Simulation summary

compound	symmetry	measured	functional	total magnetic moment per atom [μB/atom]
Th2N2Te	I4/mmm	-	DFT (r2SCAN)	0.00
Fr2NpO3	Cmc21	-	r2SCAN+U	0.50
Mn2AlB	Cmcm	-	DFT (r2SCAN)	0.00
BeCoI4	I-4	-	r2SCAN+U+rVV10	0.00
TiVO3	C2/m	-	r2SCAN+U	0.00
Sc2Zn	Cmcm	-	DFT (r2SCAN)	0.00
NiGaV3Se8	R3m	-	DFT (r2SCAN)	0.00
ScHfNi10	Pmmm	-	DFT (r2SCAN)	0.29
TlNiAlF6	P312	-	TPSS	0.22
UPS	P4/nmm	saturation moment per atom = 0.3433 μB (single crystal, 20 K, vibrating-sample magnetometry)	DFT (r2SCAN)	0.85
AlV4Se8	F-43m	-	DFT (r2SCAN)	0.38
ScHf2Zn	I4/mmm	-	DFT (r2SCAN)	0.03
HgIrF6	R-3	-	r2SCAN+D3(BJ)	0.12
WCl4	C2/m	-	rev-vdW-DF2	0.00
ZnFeGaO4	Imma	-	r2SCAN+U	0.00
Zr4Co2Al5	P2/m	-	DFT (r2SCAN)	0.00